First-principles data

According to DFT-r2SCAN, monoclinic RbK3Cd2Pb2 (Pm) has an electron effective mass for density of states calculations of 0.73 mₑ, an effective density of states at the conduction band edge at 300 K of 1.6e+19 cm⁻³, an E_CB2 − E_CB1 of 0.29 eV, a hole mass of 0.80 mₑ, a hole DOS effective mass of 0.97 mₑ and a hole effective density of states (Nv) at 300 K of 2.4e+19 cm⁻³.
At the DFT-r2SCAN level, monoclinic BaZn(SeO3)2 (P21/c) (at a temperature of 300 K) shows a frequency at 50% cumulative lattice thermal conductivity of 33 1/cm and a frequency at 90% cumulative lattice thermal conductivity of 169 1/cm.
According to r2SCAN+rVV10, PdPtTe (C2/m) has an electronic density of states N(EF) with SO coupling of 0.44 per eV per atom.
According to DFT-PBEsol, orthorhombic MgHg2S3 (Immm) has a Debye temperature ΘD from the average sound velocity of 217.2 K.
According to Boltzmann transport in two models of scattering (r2SCAN's bands fitted to HSE06's, with spin-orbit coupling), hexagonal HgP2 (P63/mmc) has a two-signed Seebeck coefficient S (T = 600 K) of 0.0 μV/K.
At the DFT-HSE06 level, a complex of the oxygen interstitial and a phosphorus substitutional on silicon in β-trisilicon tetranitride (remark: the host may rearrange around O_i(-2)) shows a pairing energy (P_Si (q = +1) + O_i (q = -2) → (P_Si-O_i) (q = -1), positive means attraction) of 1.90 eV.
According to r2SCAN+rVV10, triclinic RbCuAuBr6 (P1) has an electron effective mass of 11.00 mₑ.
According to DFT-r2SCAN, tetragonal Hf3GeO8 (I-42m) (remark: without LO-TO splitting) has a highest optical phonon frequency at Γ of 771 1/cm.
According to r2SCAN+D3(BJ), Hf2ZrSn2Te10 (P-3m1) has a DOS within ~0.4 eV of EF of 0.265 states/eV per atom.
According to HSE06 with 10% exact exchange, hexagonal MgTa2N3 (P63/mcm) (share: 10) has a HSE06 gap at a Fock exchange fraction of 10% of 0.00 eV.
According to DFT-r2SCAN, hexagonal LaMn6As4 (P-6m2) has a density of states at the Fermi level of 0.38 per eV per atom.
At the r2SCAN+rVV10 level, hexagonal Y6NiTe2 (P-62m) shows a plasma energy of 1.74 eV, an rms Fermi velocity ⟨v_F²⟩^(1/2) of 2.21 ×10⁵ m/s, a ρ0 × λ of 38.7 ×10⁻¹⁶ Ω m², a smallest intraband plasma frequency of 0.90 eV, a maximum plasma frequency of 2.73 eV and a product of resistivity and electron mean free path along the most favourable axis of 16.7 ×10⁻¹⁶ Ω m².
At the DFT-r2SCAN level, Zn2TaN3 (Cmc21) shows an rms displacement of N along the a axis at 298 K of 0.075 angstrom, a root-mean-square displacement of nitrogen atoms along b at 298 K of 0.075 angstrom and a square root of the c-axis mean-square displacement (MSD) of N at 298 K of 0.080 angstrom.
At the PBEsol+DMFT at 600 K with no U on the anions level, orthoferrite samarium ferrite (Pnma) (remark: 4f levels left out) shows an E(α = 5 μm⁻¹) in DMFT (insulator) of 3.4 eV, a DMFT-calculated linear absorption coefficient for 633 nm light of 0.0 per μm, a DMFT-calculated reflectivity R at λ = 633 nm of 15 %, a PM-state gap in the DMFT optical-response calculation of 2.2 eV and a DMFT solar absorptance of a 200 nm film of 8 %. As measured, SmFeO3 (Pnma) has an optical gap of 2.06 eV.
At the DFT-r2SCAN level, LiY2Ti2O5S2 (Immm) shows a saturation magnetization of 0.055 T and an electron spin polarisation at εF of 36 %.
At the DFT-r2SCAN level, monoclinic Gd2ZnO4 (C2/m) shows a 2p-projected electron count per O site in the occupied bands of 5.0 and a band center ε_2p − E_VBM of occupied O states of -1.79 eV.
At the r2SCAN+SOC level, orthorhombic Ti6WCo5 (Cmmm) shows a magnetic anisotropy energy (MAE) of 0.048 meV per magnetic atom, an anisotropy field of 2.7 T, a dimensionless magnetic hardness (κ) of 2.48, a theoretical maximum energy product of 10 kJ/m³ and a spin contribution to the magnetization of 0.22 T.
According to DFT-r2SCAN, Ni2Zn11 (I-43m) has a wavelength of the reflectance dip of 410 nm and a R at the reflectance dip of 62 %.
At the B3LYP level, beta-NaFeO2-type lithium indium disulfide shows a lattice parameter along the a axis of 7.015 angstrom, a unit-cell parameter b of 8.182 angstrom and a lattice constant c of 6.622 angstrom. In experiments on LiInS2 (Pna21), a = 6.874, b = 8.033, c = 6.462 Å (orthorhombic wurtzite-type (beta-NaFeO2 type), Pna21 setting, X-ray diffraction, on the paper's own axes).
At the DFT-r2SCAN level, monoclinic ScZnSb2 (Cm) shows a principal EFG component Vzz at the Sc site of 0.81 ×10²¹ V/m², a scandium electric field gradient (EFG) asymmetry parameter of 0.46, an absolute value of eQV_zz/h at the scandium nucleus of 4.30 MHz, a maximum scandium nuclear quadrupole resonance (NQR) frequency of 0.901 MHz, a principal EFG component Vzz at the Zn site of -3.49 ×10²¹ V/m² and a zinc electric field gradient (EFG) asymmetry parameter of 0.04.
At the strained cells' stresses (r2SCAN+rVV10) level, CdZnAs4 (F222) (temperature: 900, bands: hse06, carriers: holes, doping: 19) shows a longitudinal modulus CL as entered in AMSET of 88 GPa.
At the r2SCAN+rVV10 level, C12H20N2O6 (P-1) shows a formation enthalpy of -0.46 eV atom⁻¹.
According to PBEsol, Reuss's bound at 300 K, on the crystal relaxed again in that, filled skutterudite LaRu4P12 has a bulk modulus B0 of 173 GPa. As measured, it has a bulk modulus of 172 GPa (powder, high-pressure synchrotron XRD).
According to r2SCAN+rVV10, rhombohedral GaC3NH12 (R3m) has an absolute value of eQV_zz/h at the gallium nucleus of 78.4 MHz, a maximum gallium nuclear quadrupole resonance (NQR) frequency of 39.2 MHz, a principal EFG component Vzz at the C site of 3.06 ×10²¹ V/m² and a carbon electric field gradient (EFG) asymmetry parameter of 0.06.
According to AM05, cubic KAg3HfTe4 (P-43m) (remark: without LO-TO splitting) has a highest optical phonon frequency at Γ of 210 1/cm.
According to r2SCAN with HSE06 band edges, a gallium self-interstitial in orthorhombic MgGaF5 (C2221) (at the defect's most favorable μ limit) (remark: further charges may be stable) has a ΔEf(q = +1) with the Fermi energy at the VBM of -2.44 eV.
According to DFT-r2SCAN, hexagonal Hf6RuIn2 (P-62m) has a mean net atomic charge of Hf from Bader analysis of 0.92 e, a mean net atomic charge of Ru from Bader analysis of -2.54 e and a mean net atomic charge of In from Bader analysis of -1.48 e.
According to r2SCAN+U, trigonal Cs3SrPu2Cl9 (P-3m1) has an E_above_hull of 14 meV/atom and a mass density of 3.94 g cm⁻³.
At the r2SCAN+U level, vanadium(IV) oxide(B) (C2/m) shows a wavelength of the reflectance dip of 570 nm and a R at the reflectance dip of 17 %.
At the DFT-r2SCAN level, orthorhombic La8In3Ga (Cmc21) shows a plasma energy of 1.47 eV, an rms Fermi velocity ⟨v_F²⟩^(1/2) of 1.64 ×10⁵ m/s, a ρ0 × λ of 40.5 ×10⁻¹⁶ Ω m², a smallest intraband plasma frequency of 1.40 eV, a maximum plasma frequency of 1.52 eV and a product of resistivity and electron mean free path along the most favourable axis of 37.3 ×10⁻¹⁶ Ω m².
According to DFT-r2SCAN, YPd8Al4 (I4/mmm) has a stiffness matrix element C11 of 254 GPa, a stiffness matrix element C12 of 127 GPa, a stiffness matrix element C13 of 91.4 GPa, a stiffness matrix element C33 of 232 GPa, a stiffness matrix element C44 of 38.2 GPa and a stiffness matrix element C66 of 61.6 GPa.
At the r2SCAN+SOC level, hole carriers in rhombohedral calcium nitride chloride (Ca2NCl) (R-3m) (remark: The holes are so heavy that they may hop rather than move in bands, which the calculation assumes) shows a maximum S²σ/τ at 300 K of 30 ×10¹⁰ W/(m K² s), a maximum S²σ/τ at 600 K of 29 ×10¹⁰ W/(m K² s) and a maximum S²σ/τ at 900 K of 30 ×10¹⁰ W/(m K² s).